Calculated properties

When monoclinic CaMgAmNbO6 [Pc] is calculated with r²SCAN, the atomic volume is 12.1 Å³/atom.

We ran r2SCAN+rVV10 on monoclinic Te2SO3 [P2_1] and found that its atomic volume is 19.3 Å³/atom.

We ran PET-OMAD-S (machine-learned potential) on rhombohedral KRb2Cu3P2 [R-3m] and found that its atomic volume is 24.4 Å³/atom.

When Ca2HfO4 [Pbam] is calculated with r2SCAN+rVV10, the atomic volume is 13.0 Å³/atom.

We ran r2SCAN+SOC on antiperovskite Ca3SnO [Pm-3m] (-3% uniaxial strain along [111]) and found that its atomic volume is 22.1 Å³/atom. In the lab, unstrained Ca3SnO (Pm-3m) shows a volume of 22.59 Å³/atom (diffraction).

When trigonal Cu6Hf2TaAs6 [P-31m] is calculated with PET-OMAD-S (machine-learned potential), the atomic volume is 16.3 Å³/atom.

We ran HSE on rhombohedral Ti3VCrN5 [R3m] (+1% biaxial strain in the (0001) plane) (remark: doubtful: the cell isn't fully relaxed) and found that its atomic volume is 9.3 Å³/atom.

When monoclinic C10H8N2 [P2_1/c] is calculated with r2SCAN+rVV10, the atomic volume is 10.1 Å³/atom. When it is measured, the volume is 10.67 Å³/atom (100 K, diffraction).

We ran r²SCAN on tetragonal Rh3Pt12Zn [P4/mmm] and found that its atomic volume is 14.9 Å³/atom.

We ran r²SCAN on monoclinic MnO [Cm] and found that its atomic volume is 12.9 Å³/atom. As measured, MnO (Fm-3m) has a volume of 10.97 Å³/atom (diffraction).

When Nb3C [Cmcm] is calculated with r²SCAN, the atomic volume is 14.5 Å³/atom.

When Nb2SnS6 [P-3m1] is calculated with r2SCAN+rVV10, the atomic volume is 20.7 Å³/atom.

When tetragonal PbCeOS2 [P4/nmm] is calculated with r²SCAN, the atomic volume is 21.5 Å³/atom.

We ran DFT-LDA on rhombohedral Mg2Zn2S3Te [R3m] and found that its atomic volume is 22.4 Å³/atom.

When cubic SrMg3Cu [Pm-3m] is calculated with r²SCAN, the atomic volume is 25.8 Å³/atom.

We ran r2SCAN+rVV10 on ZrTa2C2 [Immm] and found that its atomic volume is 13.8 Å³/atom.